First-principles data

Formula; Symmetry; Case; Theory; Result; experimental value
Au2CuGa; Fm-3m; -; DFT-r2SCAN; computed band gap with spin-orbit coupling 0.00 eV; -
ScAl3C3; P63/mmc; antisite Al on the Sc sublattice (Al_Sc), growth conditions most conducive to defect formation; r2SCAN with HSE06 band edges; formation energy with Fermi level at valence band top (charge 0) 0.86 eV; -
KNaFeCl4; P21; -; r2SCAN+U+rVV10 shifted to the HSE06 gap; "onset of direct absorption at 1 per μm 4.08 eV; computed onset above band gap 0.31 eV; onset of direct absorption at 10 per μm 5.49 eV; direct absorption at 589 nm 0.00 per μm; efficiency of an ideal solar cell 0.5 μm thick by direct absorption 0.0 %"; -
AlB2-type ZrB2; -; -; r2SCAN+D4; "elastic constant C33 449 GPa; elastic constant C44 263 GPa; elastic constant C66 266 GPa"; C33 436 GPa (single crystal, 300 K, rectangular parallelepiped resonance), C44 247.5 GPa (single crystal, 300 K), C66 255.4 GPa (single crystal, 300 K, rectangular parallelepiped resonance)
ScAlO3; P21/m; -; DFT-HSE06; computed band gap 6.78 eV; -
Sc8CAs3Se4; R-3m; -; DFT-r2SCAN; "electrons per atom (filled shells, As 4p) 4.1; band centre from the Fermi level (filled shells, As 4p) -3.40 eV; electrons per atom (filled shells, Se 4p) 4.8; band centre from the Fermi level (filled shells, Se 4p) -4.56 eV"; -
ordered RbYbSb0.5P0.5; P4mm; -; r2SCAN+rVV10; "field gradient Vzz (Sb) 7.81 ×10²¹ V/m²; field gradient's asymmetry (Sb) 0.00; quadrupole coupling size (Sb) 103 MHz; highest NQR line (Sb) 30.8 MHz; field gradient Vzz (P) 1.58 ×10²¹ V/m²; field gradient's asymmetry (P) 0.00"; -
La2RuAg; P4/mmm; -; DFT-r2SCAN; states at the Fermi level 0.69 per eV per atom; -
ZrS4Cl6; P-1; -; r2SCAN+rVV10; "hole mass (at 20° from [01−1]) 0.87 m_e; hole mass (at 19° from [1−10]) 3.3 m_e; hole mass (at 10° from [101]) 16 m_e"; -
La2GaGe2; C2/m; -; DFT-r2SCAN; "interband ε2 (0.5 eV) 37; interband ε2 (0.75 eV) 29; interband ε2 (1 eV) 23; interband ε2 (1.25 eV) 24; interband ε2 (1.5 eV) 20; interband ε2 (2 eV) 19"; -
cubic TiS2; -; Hf replacing Ti (Hf_Ti), 1 in every 16 substituted; HISS; "computed widest gap near the Fermi level 0.611 eV; computed gap between filled and empty levels 0.611 eV"; undoped TiS2 (P-3m1): band gap 0.2 eV (approximate, degenerate semiconductor)
Tl4Br3F2; C2/m; -; r2SCAN+rVV10; "plasma frequency 1.70 eV; rms Fermi velocity 2.70 ×10⁵ m/s; resistivity times mean free path 48.0 ×10⁻¹⁶ Ω m²; lowest plasma frequency 0.63 eV; highest plasma frequency 2.48 eV; resistivity times mean free path along best axis 24.2 ×10⁻¹⁶ Ω m²"; -